First-principles data

crystal & symmetry & case & functional & result & experimental value \\
\hline
wurtzite cobalt(II) oxide & P6$_{3}$mc & - & r²SCAN+rVV10 & volume 11.4 Å3/atom & CoO (Fm-3m): volume 9.68 Å³/atom (diffraction) \\
Rb2UO4 & I4/mmm & - & r²SCAN+rVV10 & volumetric mass density 6.02 g/cm3; energy relative to competing phases -91 meV per atom; cohesive energy (E$_{coh}$) 5.60 eV per atom & - \\
α-rhodium(III) oxide & - & temperature: 300 & Boltzmann equation in r²SCAN & average lattice thermal conductivity at 300 K from the Boltzmann transport equation with r2SCAN 66.23 W/m·K; κ$_{lat}$ along the lowest-conductivity axis (T = 300 K, r²SCAN) 65.70 W/m·K; ratio of maximum to minimum directional lattice thermal conductivity at 300 K from the Boltzmann transport equation with the r2SCAN functional 1.02; ⟨Γ/ω⟩ (phonon BTE, r2SCAN, 300 K) 0.4 %; relative coherence contribution to the lattice thermal conductivity at 300 K (BTE, r2SCAN) 0.0 % & - \\
Na$_{2}$MgSiO$_{4}$ & Pc & - & DFT-PBE & volumetric mass density 2.58 g/cm3; energy relative to competing phases -21 meV per atom; cohesive energy (E$_{coh}$) 5.04 eV per atom & - \\
CdTe$_{2}$ & Pa-3 & - & r²SCAN+rVV10 & net magnetic moment μ 0.00 Bohr magnetons per atom & - \\
thallium chlorate & R3m & - & DFT-r2SCAN & ω$_{max}$(Γ) without LO-TO splitting 929 cm^-1; wavenumber of the most intense Raman band in the 120–400 cm⁻¹ region 141 cm^-1; dS/dΩ of the strongest Raman line within 120–400 cm⁻¹ 135.7 10⁻⁹ per cm and steradian; differential Raman cross-section per unit volume summed over all non-LO lines between 120 and 400 cm⁻¹ 135.7 10⁻⁹ per cm and steradian; area of the most intense Raman band in the 120–400 cm⁻¹ range as a percentage of the full-spectrum area 23 % & - \\
CoNi$_{2}$Si$_{6}$ & P-3m1 & - & DFT-PBEsol & unit cell dimension a 3.783 angstrom; lattice parameter c 9.240 angstrom; volumetric mass density 5.000 g/cm3; nearest-neighbor distance averaged over all atoms 2.292 angstrom; closest atom–atom distance 2.264 angstrom & - \\
LiNbRhTl & F-43m & - & DFT-r2SCAN & ε$_{s}$ 39.6 & - \\
ordered InSe$_{0.5}$S$_{0.5}$ & C2/m & 2D sheet, 1-layer & DFT (LDA) & cleavage energy 0.49 J/m2 & - \\
ordered AuAl$_{1.25}$Ga$_{0.75}$ & P-43m & - & DFT-r2SCAN & volumetric mass density 8.605 g/cm3; nearest-neighbor distance averaged over all atoms 2.598 angstrom; unit cell dimension a 6.022 angstrom; mean Al–neighbor distance (4 nearest neighbors) 2.602 angstrom; mean Ga–neighbor distance (4 nearest neighbors) 2.617 angstrom & - \\
BiSb3Te6 & Cm & sheet, 1 layer & PBE+D3(BJ) & cleavage energy 0.65 J/m2 & - \\
Gd$_{2}$ThO$_{2}$S$_{3}$ & I4mm & - & DFT-r2SCAN & modulus of elasticity in shear 48.4 GPa; elastic modulus 124 GPa & - \\